InNi5 (C2/m) | DFT-HSE06 (remark: doubtful: the cell isn't fully relaxed) | theoretical bandgap: 0.00 eV
TlMoOCl4 (C2), -0.75% isotropic strain within the (100) plane | PBEsol+DMFT | largest screened d-shell local moment in the paramagnetic phase: 0.897 μB | largest instantaneous d-shell moment m_inst: 1.716 μB
Tm2O2S (P-3m1), holes | r²SCAN+SOC | Seebeck coefficient at 600 K and a carrier concentration of 1e+18 cm⁻³: 672 uV/K | Seebeck coefficient at 600 K and a carrier concentration of 1e+19 cm⁻³: 475 uV/K | Seebeck coefficient at 600 K and a carrier concentration of 1e+20 cm⁻³: 282 uV/K | Seebeck coefficient at 600 K and a carrier concentration of 1e+21 cm⁻³: 111 uV/K
PtCa2 (Fm-3m) | DFT-r2SCAN | ΔH_f: -0.80 eV/atom
AlNiSi (Cmce) | DFT-r2SCAN | width of the photon-energy interval showing hyperbolic behaviour: 0.00 eV | chroma in the L*a*b* color space: 2 | L*: 75 | a* (redness/greenness): -2 | b*: 1 | minimum ħω_p over polarizations: 4.48 eV
SnRh2Ca2 (C2/c) | DFT-r2SCAN | V_zz(Ca): 3.01 ×10²¹ V/m² | EFG asymmetry (Ca): 0.83 | absolute value of the nuclear quadrupole coupling constant of calcium: 2.97 MHz | highest nuclear quadrupole resonance frequency of calcium: 0.589 MHz | V_zz(Rh): -4.69 ×10²¹ V/m² | EFG asymmetry (Rh): 0.16
ZnBa2S3 (Pnma), (101)-oriented surface, top layer half a plane of Zn, then 2 S, from the bulk band edges | r²SCAN+rVV10 | surface ionization potential: 5.42 eV
Bi3InO6 (R-3), interstitial In | r²SCAN with HSE06 band edges (remark: further charges may be stable) | zero-phonon line for electron capture in charge state +2: 1.77 eV | relaxation energy E_rel (electron capture, initial charge +2): 1.07 eV | average vibrational quantum for electron capture by a centre of charge +2: 23 meV | photoluminescence peak energy for radiative recombination of a conduction-band electron with the defect in charge state +2: 0.71 eV | emission linewidth at 300 K for electron capture by the +2 charge state: 0.57 eV
Bi4Ba8O17 (P1) | r²SCAN shifted to the HSE06 gap | theoretical optical absorption onset relative to E_g: 0.79 eV | direct-transition absorption onset at α = 10 × 10⁴ cm⁻¹: 2.54 eV | α at 589 nm (direct transitions only): 0.00 per μm | ideal PCE at 0.5 μm absorber thickness (direct transitions only): 9.1 %
RuCoBa2O6 (C2/m) | DFT-r2SCAN | antiferromagnetic ordering temperature: 322 K | mean-field critical temperature: 482 K | Weiss temperature θ_W: 38 K | energy span of the magnon dispersion: 132 meV | maximum spin wave speed c_max: 23 km/s | minimum spin-wave velocity: 18 km/s
GaSb (gallium antimonide) | DFT (LDA) | shear modulus (isotropic average): 33.4 GPa | E_iso: 83.4 GPa | orientation-averaged Poisson's ratio: 0.250 | C11: 86.6 GPa | C12: 40.1 GPa | C13: 40.1 GPa [observed: shear modulus 34.2 GPa (isotropic average of measured elastic constants), Young's modulus 76 GPa (sphalerite), Poisson's ratio 0.3 (sphalerite), C11 88.3 GPa, C12 40.23 GPa (single crystal, 300 K)]
BaMg2Si2 (I4/mmm) | r²SCAN+SOC (remark: The undoped crystal's own electrons and holes change the coefficient by 10 μV/K or more up to 10²¹ per cm³ at 300 K, up to 10²¹ at 600 K and up to 10²¹ at 900 K, and the second set's often at heavier doping and lower temperature too. Those values, of which some even have their sign reversed, hang on the overlap, and on giving electrons and holes the same relaxation time. r2SCAN can close a real gap. HSE06 gives these bands no gap) | intrinsic σ/τ along the a axis at 300 K: 89 ×10¹⁸ per Ω m s | intrinsic σ/τ along the a axis at 600 K: 92 ×10¹⁸ per Ω m s | intrinsic σ/τ along the a axis at 900 K: 97 ×10¹⁸ per Ω m s | intrinsic c-axis conductivity per unit relaxation time (σ_c/τ) at T = 300 K: 56 ×10¹⁸ per Ω m s | intrinsic c-axis conductivity per unit relaxation time (σ_c/τ) at T = 600 K: 63 ×10¹⁸ per Ω m s | intrinsic c-axis conductivity per unit relaxation time (σ_c/τ) at T = 900 K: 78 ×10¹⁸ per Ω m s
C2H6SeSCl2 (P21) | r²SCAN+rVV10 | energy above the ground-state hull: 43 meV atom⁻¹ | cohesive energy per atom: 3.43 eV/atom | mass density: 2.12 g/cm³
LiCaPO4 (lithium calcium phosphate) (I-4) | r²SCAN+U, scaled to measurement | r²SCAN+U emission energy E_em of Mn²⁺: 2.14 eV
ZrCoAs (F-43m) | DFT-r2SCAN (remark: without LO-TO splitting) | highest phonon wavenumber at q = 0 (without LO–TO splitting): 252 1/cm
monoclinic hafnia, Si–Sc defect pair (Si_Hf–Sc_Hf) | PBE0 (remark: some electrons of Sc_Hf–Si_Hf(-3) may be the host's own; some electrons of Si_Hf(-2) may be the host's own) | pairing energy ((Sc_Hf–Si_Hf)^3- from Sc_Hf^1- + Si_Hf^2-, positive means attraction): -0.16 eV
RuCrCuO6 (Cc) | r²SCAN+U | absolute value of the nuclear quadrupole coupling constant of chromium: 12.8 MHz | highest nuclear quadrupole resonance frequency of chromium: 6.41 MHz | V_zz(Ru): -3.61 ×10²¹ V/m² | EFG asymmetry (Ru): 0.82 | absolute value of the nuclear quadrupole coupling constant of ruthenium: 40.1 MHz | highest nuclear quadrupole resonance frequency of ruthenium: 10.9 MHz
MoVNb14 (P4/mmm) | DFT-r2SCAN (remark: metallic, and in good metals electrons carry most of the heat) | B/G: 5.71 | longitudinal wave speed c_L: 5.03 km/s | transverse sound velocity: 1.89 km/s | average elastic wave velocity v_m: 2.15 km/s | Debye temperature: 246 K | κ_min: 0.72 W/m·K
NiLuCsO3 (Cmcm) | r²SCAN+U | electron effective mass m*: 6.10 m_0
Ga7As2Sb5 (I-4m2), neutral vacant Sb site (site 2 of 3), pure-element reservoirs, 28-atom supercell | DFT-PBEsol | defect formation energy: 2.69 eV
CrMnCo4 (C2/m) | DFT-r2SCAN | magnetization M: 1.08 Bohr magnetons per atom
Al2(B3O7)(OH) (Pnma) | DFT-r2SCAN | bulk modulus: 42 GPa
AgCoO2 (10-10) with a NbFeSb (110) overlayer | r²SCAN+rVV10 | separation work: 1.81 J m-2 | shortest interatomic distance across the interface: 1.86 Å | interface dipole Δ: -0.86 eV
MnSi on Si (001), with Pd segregated at the interface | r²SCAN with HSE06 band edges (remark: this method failed its lab check) | φ_Bn: 0.64 eV | φ_Bp: 0.48 eV
Nb2WTaS8 (P3m1) | r²SCAN+D3(BJ) | electronic DOS in a window of about ±0.4 eV centered on the Fermi energy: 0.506 states/eV per atom
Bi4BaLi2O12 (R-3) | r²SCAN+rVV10 | magnetization M: 0.00 Bohr magnetons per atom
Ag4SrSb2 (R-3m) | HSE06+SOC | σ/τ at zero doping and T = 300 K: 76 ×10¹⁸ per Ω m s | σ/τ at zero doping and T = 600 K: 78 ×10¹⁸ per Ω m s | σ/τ at zero doping and T = 900 K: 82 ×10¹⁸ per Ω m s
VNa3OS3 (Pnma) | DFT-r2SCAN | energy separation between the two highest valence bands: 0.00 eV
RbSr(CO3)F (P-6m2) | DFT-r2SCAN | electron effective mass m*: 0.58 m_0
MgB2O4 (C2/c) | G0W0 from r²SCAN | theoretical E_g,dir − E_g (G0W0, no excitonic effects): 0.25 eV
Au4ScY3 (P4/mmm) | DFT-r2SCAN | 4d-projected local density of states at the Fermi level per eV per yttrium atom: 0.65 | 3d-projected local density of states at the Fermi level per eV per scandium atom: 0.79 | 5d-projected local density of states at the Fermi level per eV per gold atom: 0.079
Hg2SeS (I-42d) | r²SCAN+rVV10 | N(E_F): 0.005 per eV per atom